DFT results

[r2SCAN+U] CaNiMnO4 [No. 26]: maximum atomic magnetic moment μ_max = 2.68 μB, magnetization = 0.00 T, magnetic energy difference ΔE = E_other − EFM (lowest-energy other order) = -18 meV per magnetic atom
[r2SCAN] Th6Mn23-type Zr6Fe23 [No. 225]: mean atomic volume = 14 Å^3/atom [experiment: volume 13.77 Å³/atom (diffraction)]